Calculations on the (10-12) face of NiAs-type chromium(II) selenide with r2SCAN+rVV10 yield a surface energy per unit area of 0.74 J/m2. Calculations on monoclinic Mn2Zn5 (space group C2/c) with DFT (r2SCAN) yield a highest magnetic moment on any atom of 3.74 μB, a volume magnetization μ0M of 0.00 T, an absolute spin polarisation at the Fermi level of 0.00 % and an energy change from FM to the most stable non-FM ordering of -33 meV per magnetic atom. Calculations on a vacancy on the oxygen sublattice in sinoite (disilicon dinitride oxide) (Δμ at the growth limit of lowest defect ΔHf) with r2SCAN with HSE06 band edges (remark: further charges may be stable) yield an E_f(q = +2, EF = E_VBM) of -1.34 eV, an E_f(q = +1, EF = E_VBM) of 0.20 eV, an E_f(q = 0, EF = E_VBM) of 1.29 eV, an E_f(q = -1, EF = E_VBM) of 7.00 eV, an E_f(q = -2, EF = E_VBM) of 13.45 eV and an E_f(q = -3, EF = E_VBM) of 20.19 eV. Calculations on trigonal Sn3Ge2Si3 (space group P3m1) (at 0.5 GPa) with DFT (r2SCAN) yield a lowest Γ-point phonon frequency excluding acoustic modes (imaginary reported as negative) of 35.98 cm⁻¹. With DFT (r2SCAN), we obtain for orthorhombic InSiP3 (space group Pnma) (T = 600 K) a median group velocity of heat-carrying phonons along the direction of lowest thermal conductivity of 2.5 km/s and a median phonon lifetime (heat-carrying modes, minimum-κ direction) of 11 ps. With DFT (PBEsol), we obtain for Mg4Se3S (space group P-43m) an isotropic shear modulus μ (Hill approximation) of 15.76 GPa, a Hill-averaged Young's modulus of 42.82 GPa, an elastic stiffness coefficient c11 of 62.09 GPa, an elastic stiffness coefficient c12 of 44.64 GPa and an elastic stiffness coefficient c44 of 23.40 GPa. With DFT (r2SCAN), we obtain for TiP-type hafnium phosphide (space group P63/mmc) a temperature coefficient of resistivity at 300 K of 0.37 % per K, an electrical resistivity at 77 K of 4.4 μΩ·cm, a lowest 8 nm nanowire resistivity among the three axes at 300 K of 45 μΩ·cm, a current-weighted MFP at 300 K of 9.6 nm, a τ_Drude (300 K) of 16 fs and a Wiedemann–Franz estimate of κe at T = 300 K of 26 W/(m·K). Calculations on monoclinic Ba3Sb2S7 (space group C2/c) with r2SCAN+rVV10 yield a mean Ba on-site force constant of 72 N/m, a mean Sb on-site force constant of 164 N/m and a mean S on-site force constant of 103 N/m. Calculations on tetragonal NaCdAsO4 (space group I-4) with r2SCAN+D4 yield an atomic volume of 16.1 Å³/atom. Experiment gives NaCdAsO4 (Pnma) a volume of 13.66 Å³/atom (293 K, diffraction). With Boltzmann equation in PET-MAD, on a structure that the potential relaxed and DFT didn't, we obtain for orthorhombic KNaLiP7 (space group P212121) (temperature: 300) a coherence fraction κC/κL at 300 K (MLIP, BTE) of 47.00 %, a fraction of the scattering of heat-carrying phonons arising from four-phonon (4ph) processes at 300 K in a Boltzmann transport calculation with a machine learning interatomic potential (MLIP) of 16.0 %, a MFP below which phonons contribute 50% of κ_lat at 300 K (ML potential, BTE) of 5.4 nm, a κL along a at 300 K (MLIP, BTE) of 0.27 W/(m·K), a BTE-calculated LTC along the b axis at 300 K using a machine-learning force field (MLFF) of 0.44 W/(m·K) and a κL,c(300 K) from MLIP + phonon BTE of 0.40 W/(m·K). With DFT (r2SCAN), we obtain for orthorhombic Pb6Sb2O13 (space group Imm2) a me* of 0.40 mₑ. Calculations on hexagonal Sr2Sn3O8 (space group P63mc) with DFT (r2SCAN) yield a mean Sr on-site force constant of 142 N/m, a mean Sn on-site force constant of 395 N/m and a mean O on-site force constant of 189 N/m. With r2SCAN with HSE06 band edges, we obtain for a vacancy on the yttrium sublattice in triclinic Y4Zr3O12 (space group P-1) (2i site at (0.3, 0.13, 0.61), under the growth conditions most favorable for the defect) (remark: further charges may be stable) an E_f(q = +3, EF = E_VBM) of 2.67 eV, an E_f(q = +2, EF = E_VBM) of 3.46 eV, an E_f(q = +1, EF = E_VBM) of 4.49 eV, an E_f(q = 0, EF = E_VBM) of 5.79 eV, an E_f(q = -1, EF = E_VBM) of 7.45 eV and an E_f(q = -2, EF = E_VBM) of 8.93 eV. Calculations on K2CaMgBi2 (space group P-4m2) with r2SCAN+rVV10 shifted to the HSE06 gap yield a RI at 589 nm (polarization ⊥ c) of 3.48 and a refractive index at 589 nm for light polarized along c of 3.41. With DFT (r2SCAN), we obtain for tetragonal MgNi2Si2 (space group I4/mmm) an average Bader volume of Mg of 6.0 Å^3, an average Bader volume of Ni of 14.7 Å^3 and an average Bader volume of Si of 16.9 Å^3. Calculations on beta-gallium oxide (space group C2/m) with DFT (r2SCAN) yield an a-axis CTE at 300 K of 4.0 ppm/K, a thermal expansion coefficient along the b axis at 300 K of 6.2 ppm/K and an αc(300 K) of 5.9 ppm/K. In experiments on Ga2O3 (C2/m), the linear thermal expansion coefficient is 7 10⁻⁶/K and the linear thermal expansion coefficient is 3.15 10⁻⁶/K (along c, 300 to 700 K).